DFT results

At the PBEsol level, tetragonal InNaTl2F6 (space group I4/m, tetragonal) shows a formation energy of -2.28 eV/atom.
At the HSE06 + SOC level, InP0.875Sb0.125/Zn0.4375Mg0.5625Se on InP(110) (remark: this method failed a lab check: barrier for electrons) shows an electron barrier from the first layer into the second of 0.531 eV.
At the r²SCAN+rVV10 shifted to the HSE06 gap level, rhombohedral AlGeSe (space group R-3m, rhombohedral) shows a refractive index at 589 nm (across c) of 3.19 and a refractive index at 589 nm (along c) of 3.10.
At the v2-sregTM level, tetragonal RhRb3O4 (space group I4/mmm, tetragonal) shows a theoretical band gap of 0.00 eV.
According to r²SCAN, monoclinic CoY6Se5 (space group C2/m, monoclinic) has an elastic constant (C44) of 48.8 GPa, an elastic constant (C55) of 52.2 GPa, an elastic constant (C66) of 41.6 GPa, an elastic constant (C15) of -9.8 GPa, an elastic constant (C25) of 8.5 GPa and an elastic constant (C35) of 0.9 GPa.
According to r²SCAN+rVV10, CsCd2ScBr8 (space group C2/m) has a field gradient Vzz (Sc) of 0.29 ×10²¹ V/m², a field gradient's asymmetry (Sc) of 0.83, a quadrupole coupling size (Sc) of 1.56 MHz and a highest NQR line (Sc) of 0.310 MHz.
At the PBEsol+DMFT level, D019 Mn3Ga (space group P63/mmc) shows a largest lasting moment of a d shell in the paramagnet of 3.271 μB and a largest instantaneous moment of a d shell of 3.498 μB.
According to r²SCAN, V5Cr5Ge6 (space group Cm) has a resistivity times mean free path along worst axis of 46.7 ×10⁻¹⁶ Ω m² and a spin polarisation of current of 12 %.
According to r²SCAN, tetragonal IrFe2V (space group P4/mmm, tetragonal) has a plasma frequency of 4.85 eV, a rms Fermi velocity of 4.20 ×10⁵ m/s, a resistivity times mean free path of 9.59 ×10⁻¹⁶ Ω m², a lowest plasma frequency of 4.78 eV, a highest plasma frequency of 5.00 eV and a resistivity times mean free path along best axis of 9.42 ×10⁻¹⁶ Ω m².
At the r²SCAN level, hexagonal CoFe3Sc2 (space group P6_3/mmc, hexagonal) shows a largest atomic moment of 2.64 μB, a magnetisation of 0.92 T, a size of the spin polarisation at Fermi level of 7 % and a lead of parallel spins over the best other order of 147 meV per magnetic atom.
According to r²SCAN, ZrAgAu6 (space group C2/m) has a mean Bader basin volume (Zr) of 12.8 Å³, a mean Bader basin volume (Ag) of 15.6 Å³ and a mean Bader basin volume (Au) of 19.1 Å³.
According to r²SCAN with HSE06 band edges, Fe at the Bi position (Fe_Bi) in monoclinic BiLaO4 (space group C2/c, monoclinic) (remark: further charges may be stable) has a unpaired electrons (charge +2) of 1, a unpaired electrons (charge +1) of 2, a unpaired electrons (charge 0) of 3, a unpaired electrons (charge -1) of 4 and a unpaired electrons (charge -3) of 4.
At the r²SCAN level, Ba3ScIr2O9 (space group P-3m1) shows a Curie temperature of 340 K, a mean field temperature of 690 K, a Curie Weiss temperature of 690 K and a magnon bandwidth of 600 meV.
At the r²SCAN level, tetragonal KNaCmNbO5 (space group P4/nmm, tetragonal) shows a sizes of spin moments (with spin-orbit coupling, Cm) of 6.34 μB.
According to PBEsol, orthorhombic Al8Cu3Ag (space group C222, orthorhombic) (remark: doubtful) has a density of states within about 0.4 eV of the Fermi level of 0.321 states/eV per atom.
At the r²SCAN + SOC level, cubic IrBiSe (space group P2_13, cubic) shows a valence spin splitting of 350 meV and a conduction spin splitting of 34 meV.
According to HSE06 + SOC, wurtzite CdO has a undoped Seebeck coefficient (a, 600 K) of -717 μV/K, a undoped Seebeck coefficient (a, 900 K) of -474 μV/K, a undoped Seebeck coefficient (c, 600 K) of -799 μV/K and a undoped Seebeck coefficient (c, 900 K) of -521 μV/K.
At the r²SCAN level, monoclinic Ga2Zn3Rh2 (space group C2/m, monoclinic) shows an electrons per atom (filled shells, Rh 4d) of 8.6, a band centre from the Fermi level (filled shells, Rh 4d) of -2.55 eV, an electrons per atom (filled shells, Zn 3d) of 10, a band centre from the Fermi level (filled shells, Zn 3d) of -7.60 eV, an electrons per atom (filled shells, Ga 4s) of 1.2 and a band centre from the Fermi level (filled shells, Ga 4s) of -7.02 eV.
At the r²SCAN level, orthorhombic ZnSr3O4 (space group Cmmm, orthorhombic) (remark: doubtful) shows a hole mass (harmonic mean over directions) of 0.920 m_e.
At the HSE06 level, tetragonal Ga2Ca3O6 (space group I4/mmm, tetragonal) shows a formation energy of -2.50 eV/atom.
According to r²SCAN+rVV10, C9H15F3O3 (space group P63) has an electron effective mass of 1.20 m_e.
According to HSE06, Na2Ag2NpSe4 (space group C2/m) has a theoretical least direct gap of 1.55 eV.
At the PBEsol+DMFT level, Hf7Rh6 (space group R-3m) shows a largest lasting moment of a d shell in the paramagnet of 0.046 μB, a largest instantaneous moment of a d shell of 1.235 μB and a mass enhancement of the quasiparticles of 1.029.
According to r²SCAN, hexagonal Ga6Ca2Sr (space group P6/mmm, hexagonal) has a states at the Fermi level of 0.41 per eV per atom.
At the r²SCAN level, rhombohedral BiFrF6 (space group R-3, rhombohedral) shows a field gradient Vzz (F) of 17.4 ×10²¹ V/m² and a field gradient's asymmetry (F) of 0.05.
At the r²SCAN+rVV10 level, orthorhombic IrLa4Se3 (space group Cmmm, orthorhombic) shows a volume of 28.3 Å³/atom.
According to HSE06, anatase-type TaNO has a theoretical smallest direct gap of 3.096 eV. Measurements on TaNO (C2/m) find a smallest direct gap of 2.59 eV (powder, optical).
At the r²SCAN level, a random solid solution of Zr5ZnSn0.667Sb2.333 (space group P6_3/mcm, hexagonal) shows a mixing energy of -8.1 meV/atom, an interaction parameter of -0.141 eV per shared site, a density of 7.76 g/cm³ and a volume above Vegard's law of -0.1 %.
At the r²SCAN level, Y2CuAl (space group Fm-3m) shows a shear modulus of 35.6 GPa, a Young's modulus of 91.2 GPa, a Poisson ratio of 0.28, a density of 4.91 g/cm³, a hydrostatic bulk modulus of 69.7 GPa and a universal anisotropy index of 0.37.
According to HSE06, orthorhombic Mo5TeO16 has a lattice thermal conductivity along a at 300 K by the Boltzmann equation in HSE06 of 2.05 W/(m K), a lattice thermal conductivity along b at 300 K by the Boltzmann equation in HSE06 of 2.10 W/(m K), a lattice thermal conductivity along c at 300 K by the Boltzmann equation in HSE06 of 1.89 W/(m K), a free path beyond which half of the heat is carried at 300 K by the Boltzmann equation in HSE06 of 4.1 nm, a mean lattice thermal conductivity with one isotope of each element at 300 K by the Boltzmann equation in HSE06 of 2.04 W/(m K) and a share of the heat-carrying phonons' scattering that is by four-phonon collisions at 300 K by the Boltzmann equation in HSE06 of 17.3 %.
At the r²SCAN level, the Ca-N pair (Ca_Al–N_O) in corundum (Al2O3) (remark: Ca_Al–N_O(+5) may not be converged; Ca_Al–N_O(+4) can rearrange into a lower defect; Ca_Al–N_O(+4) may not be converged; the host may rearrange around Ca_Al–N_O(+4)) shows a transition level above valence band (+5/+4) of -0.77 eV.
According to r²SCAN, tetragonal IrMnSrP2 (space group I-4m2, tetragonal) (remark: metallic, and in good metals electrons carry most of the heat) has a bulk over shear modulus of 2.28, a longitudinal sound speed of 4.11 km/s, a transverse sound speed of 2.17 km/s, a mean sound speed of 2.42 km/s, a Debye temperature of 272 K and a minimum lattice thermal conductivity of 0.67 W/(m K).